Simulation summary

r2SCAN+U+rVV10 gives NiSb2F12 (nickel(II) hexafluoroantimonate) in P-1 a bulk modulus K of 30 GPa.

r2SCAN+U gives V2TaO6 in Amm2 a highest phonon frequency ω_max of 825 cm⁻¹, an average phonon frequency ⟨ω⟩ of 382 cm⁻¹, a Debye temperature from the mean lattice vibrational frequency of 732 K, a largest gap in the phonon spectrum of 89 cm⁻¹, an E_ZPE of 71.0 meV atom⁻¹ and a constant-volume specific heat (Cv, 298 K) of 0.441 kJ/(kg K).

DFT (r2SCAN) gives AuCsSe in Cmcm a cell volume per atom of 36.9 A^3/atom. When it is measured, the volume is 35.34 Å³/atom (diffraction).

DFT (PBEsol) gives PtPd6 in C2/m a Θ_D (elastic) of 282.7 K.

r2SCAN+rVV10 gives In2Mg2S5 in P-3m1 a κ_L along a at 300 K (BTE, r2SCAN) of 7.90 W/(m K), a b-axis lattice thermal conductivity at 300 K from the Boltzmann transport equation with r2SCAN of 7.90 W/(m K), a κ_ph ∥ c (300 K, BTE, r2SCAN) of 1.34 W/(m K), a κ-weighted median phonon MFP (r2SCAN, BTE, 300 K) of 34.3 nm, a Tr(κ_L)/3 of the isotopically pure material at 300 K (BTE, r2SCAN functional) of 5.77 W/(m K) and a 4ph scattering rate Γ_4ph normalised by the total rate for heat-carrying modes at 300 K (BTE with r2SCAN force constants) of 11.9 %.

r2SCAN with HSE06 band edges gives a H interstitial (H_i) in SrZrP2O8 in P-1 (defect formation energy minimized over growth conditions) a formation energy in the +1 charge state with the Fermi level at the valence band maximum of -2.05 eV and a formation energy in the -1 charge state with the Fermi level at the valence band maximum of 6.64 eV.

r2SCAN + SOC gives Ni2Fe in Immm an orbital magnetic moment of nickel with spins along c of 0.048 μB and a m_orb(Ni) for M ∥ a of 0.036 μB.

DFT (r2SCAN) predicts that the (114) face of CdCu2Ge4S10 in I-42d (remark: may be polar) has a surface formation energy of 0.56 J/m2.

DFT (r2SCAN) predicts that GaZr3C in Cmcm (remark: metallic, and in good metals electrons carry most of the heat) has an electronic contribution to the thermal conductivity at 300 K (Wiedemann–Franz law) of 18 W/(m K), a B/G of 1.49, a longitudinal elastic wave velocity (v_l) of 6.33 km s⁻¹, a transverse elastic wave velocity v_t of 3.76 km s⁻¹, a v_m of 4.17 km s⁻¹, a Debye temp. of 475 K and a minimum lattice contribution to the thermal conductivity of 1.1 W/(m K).

r2SCAN + SOC predicts that MgVO(PO4) in P-1 has a spin contribution to the magnetization of 0.26 T.

MACE-MPA-0 (machine-learned potential) predicts that ZrAl2PbO6 in P-3m1 has a single-crystal elastic constant C44 of 84.88 GPa, a Poisson's ratio ν_H in the Hill approximation of 0.336, a polycrystalline longitudinal sound velocity of 5.808 km s⁻¹, a polycrystalline transverse sound velocity of 2.889 km s⁻¹ and a Θ_D (elastic) of 416.2 K.

r2SCAN + SOC predicts that holes in SrCa2(PO4)2 in R-3m has a S at carrier concentration 1e+18 cm⁻³ and T = 600 K of 812 μV K⁻¹, a S at carrier concentration 1e+19 cm⁻³ and T = 600 K of 613 μV K⁻¹, a S at carrier concentration 1e+20 cm⁻³ and T = 600 K of 415 μV K⁻¹ and a S at carrier concentration 1e+21 cm⁻³ and T = 600 K of 222 μV K⁻¹.

r2SCAN+rVV10 with HSE06 band edges gives Fe on Cd's site in HgCd2S3 in Cmc21 (remark: further charges may be stable) a transition level ε(+/0) measured from the VBM of 1.06 eV and a transition level ε(+/0) measured down from the CBM of 0.55 eV.

DFT (r2SCAN) predicts that MgSr in Pm-3m has a shear modulus of 12.1 GPa, a Young's modulus of 30.3 GPa, a Poisson's coefficient ν of 0.25, a density ρ of 2.51 g/cm3, a bulk modulus −V(∂P/∂V) of 20.5 GPa and a universal anisotropy of 2.7.

r2SCAN+rVV10 predicts that a F-43m YNiSb (110)/Pm-3m SrTiO3 (110) stack has a work of separation of 1.63 J/m2, a shortest film–substrate distance of 1.98 Å and an interface dipole Δ of -0.184 eV.

DFT (r2SCAN) predicts that the (010) surface of Cd3ZnS4 in Pmn21 has a r2SCAN energy change on adsorption of H2 without dissociation of -0.08 eV.